- Ca$_{4}$Mg$_{2}$Zn$_{3}$ (space group C2/m): r2SCAN nearest neighbours (Mg–Zn) 2.75 Å, nearest neighbours (Ca–Zn) 3.11 Å
- Sn5GeSi3C (space group Cm), -4.5% biaxial strain in the (001) plane: LDA density of states within about 0.2 eV of the Fermi level 0.092 states/eV per atom, energy relative to the unstrained cell 42.05 meV/atom, mean in-plane stress, positive in tension -6.400 GPa
- Li3Mg2Cu3Ge3 (space group Imm2): r2SCAN+rVV10 density 4.99 g/cm³, cohesive energy 3.26 eV/atom, states at Fermi level 0.25 per eV per atom
- BaAu2GaGe (space group P4/nmm): r2SCAN colour CIELAB (L*) 83, colour CIELAB (a*) -3, colour CIELAB (b*) 1, colour CIELAB (C*) 3
- Cs$_{3}$NbOS$_{3}$ (space group R3m): r2SCAN+rVV10 nearest neighbours (Nb–O) 1.78 Å, nearest neighbours (Nb–S) 2.32 Å, nearest neighbours (Cs–O) 2.92 Å
- WNi$_{4}$Al (space group F-43m), lattice fixed to that of WMn$_{4}$Al: HSE03 (remark: doubtful) magnetic moment 0.9 μB per atom
- CuScTiS$_{4}$ (space group Imma): r2SCAN + spin-orbit coupling (remark: The undoped crystal's own electrons and holes change the coefficient by 10 μV/K or more up to 10²⁰ per cm³ at 300 K, up to 10²⁰ at 600 K and up to 10²⁰ at 900 K, and the second set's often at heavier doping and lower temperature too. Those values hang on the overlap, and on giving electrons and holes the same relaxation time. r2SCAN can close a real gap. HSE06 gives these bands a gap of 0.34 eV) undoped Seebeck coefficient (300 K) 21 μV/K, undoped Seebeck coefficient (600 K) 33 μV/K, undoped Seebeck coefficient (900 K) 38 μV/K
- MnCu$_{2}$SO$_{6}$ (space group R3): CHGNet 0.3.0 (machine-learned potential) (remark: without LO-TO splitting) highest zone-center phonon 681 cm⁻¹
- RhPt$_{2}$Zn$_{8}$ (space group Immm): r2SCAN reflectance (450 nm) 47 %, reflectance (550 nm) 55 %, reflectance (633 nm) 59 %, reflectance (650 nm) 61 %
- scandium niobate (space group P-4m2), lattice fixed to that of YNbO$_{4}$: G0W0+BSE binding energy of the lowest direct exciton 0.366 eV, energy of the lowest bright exciton 3.158 eV, refractive index at 589 nm with excitons 2.572
- Li$_{2}$LaYTe$_{4}$ (space group P2/m): r2SCAN+rVV10 mean Bader charge (Li) 0.91 e, mean Bader charge (La) 1.72 e, mean Bader charge (Y) 1.87 e, mean Bader charge (Te) -1.35 e
- Bi$_{2}$Si$_{3}$O$_{9}$ (space group P6$_{3}$/m): PBEsol electron effective mass 0.83 electron masses
- BaBiSe$_{2}$F (space group P4/nmm): r2SCAN+rVV10 shifted to the HSE06 gap refractive index at long wavelengths 3.59, electronic permittivity 12.9, refractive index at 589 nm 4.79, birefringence at long wavelengths 1.164, birefringence at 589 nm 2.396, onset of direct absorption at 1 per μm 1.05 eV
- B20 iron monosilicide: HSEsol computed smallest direct gap 1.437 eV; vs observed: smallest direct gap 0.07 eV (cubic FeSi (B20), single crystal, 7 K, spectroscopic ellipsometry)
- Sm$_{3}$BeCrS$_{7}$ (space group P6$_{3}$), absolute temperature 300 K: r2SCAN median free path (heat carriers) 49 nm, median speed (heat carriers) 2.4 km/s, median lifetime (heat carriers) 16 ps
- In$_{3}$Se$_{2}$S (space group Immm), lattice fixed to that of Sc$_{3}$Se$_{2}$S: optB88-vdW density of states within about 0.2 eV of the Fermi level 0.364 states/eV per atom
- CaSc$_{2}$TiO$_{6}$ (space group R3), Ca vacancy defect, in the growth regime where the defect forms most readily: r2SCAN with HSE06 band edges formation energy with Fermi level at valence band top (charge +1) 1.62 eV, formation energy with Fermi level at valence band top (charge -1) 4.20 eV, formation energy with Fermi level at valence band top (charge -2) 5.51 eV
- RaTiSi$_{3}$O$_{9}$ (space group P-6c2): r2SCAN field gradient Vzz (Si) 2.96 ×10²¹ V/m², field gradient's asymmetry (Si) 0.53
- lithium aluminum selenide (space group Pna2$_{1}$): r2SCAN field gradient Vzz (Li) 0.029 ×10²¹ V/m², field gradient's asymmetry (Li) 0.52, quadrupole coupling size (Li) 0.028 MHz, highest NQR line (Li) 0.015 MHz, field gradient Vzz (Al) -0.183 ×10²¹ V/m², field gradient's asymmetry (Al) 0.17
- Rb$_{4}$BiAsSb$_{4}$ (space group Fmm2): r2SCAN computed band gap 0.4 eV
- LiBaAgGeS$_{4}$ (space group I-4), absolute temperature 300 K: r2SCAN median free path (heat carriers) 23 nm, median speed (heat carriers) 2.1 km/s, median lifetime (heat carriers) 11 ps
- DyAg2In (space group Fm-3m): r2SCAN elastic constant (C11) 105 GPa, elastic constant (C12) 79.3 GPa, elastic constant (C44) 47.4 GPa
- Pt$_{2}$SbTe$_{2}$ (space group P6$_{3}$/mmc): r2SCAN+rVV10 absorption of a small sphere in water (400 to 700 nm) 14 μm²/μm³, absorption of a small sphere in water (700 to 1350 nm) 4.6 μm²/μm³
- Cu$_{3}$Al$_{5}$ (space group C2/m): optPBE-vdW volume 15 Å³ per atom